Computed values

With r2SCAN+rVV10, we obtain for m-TaS₃ a formation energy of -0.96 eV/atom. With r²SCAN, we obtain for Ag₅Al₃ in Fmm2 a mean Bader charge (Ag) of -0.52 e and a mean Bader charge (Al) of 0.87 e. With r²SCAN, we obtain for KLiZnTe2 in I-4m2 a volume of 28.5 Å³/atom. With r²SCAN, we obtain for NiCuSi₂ in Cmm2 a volume of 12.5 Å³/atom. Calculations on the crystalline Ta₃VC₄/ZrO₂ interface with r²SCAN (remark: a learned potential made the glass; this method failed its lab check) yield an effective work function of 3.924 eV. With r²SCAN, we obtain for Mg3Zn2Se2Te3 in Imm2 a formation energy of -0.95 eV/atom. Calculations on SrMg2Pt in Cmcm with PBEsol + spin-orbit coupling yield a highest phonon energy of 34 meV. Calculations on orthorhombic CaZrO₃ in Pnma with r2SCAN+rVV10 yield a volume of 12.8 Å³/atom. Measurements on CaZrO3 (Pnma) find a volume of 12.87 Å³/atom (diffraction). With r²SCAN, we obtain for the Ti₂Co₂Ir₂GaAl (101) surface in P4̄m2 (terminated by a half layer of Co over 2 Ti) a work function of 3.69 eV. With r²SCAN, we obtain for Mn₂Sn in P6₃/mmc a density of 7.13 g/cm³, an energy above competing phases of 45 meV/atom, a cohesive energy of 3.25 eV/atom and a states at Fermi level of 0.51 per eV per atom. With r2SCAN+rVV10 shifted to the HSE06 gap, we obtain for CsNaNp₂Cl₈ in C2/m a refractive index at long wavelengths of 1.76, an electronic permittivity of 3.11, a refractive index at 589 nm of 1.79, a birefringence at long wavelengths of 0.008, a birefringence at 589 nm of 0.009 and a Abbe number of 38. With r2SCAN+rVV10 with HSE06 band edges, we obtain for a F substitutional on O in C₃H₁₂NNaO₈P₂ in P1̄ (site 2i at 0.36 0.3 0.97, in equilibrium with the phases into which the crystal would decompose) a formation energy with Fermi level at valence band top (charge +1) of -2.20 eV and a formation energy with Fermi level at valence band top (charge -1) of 4.26 eV.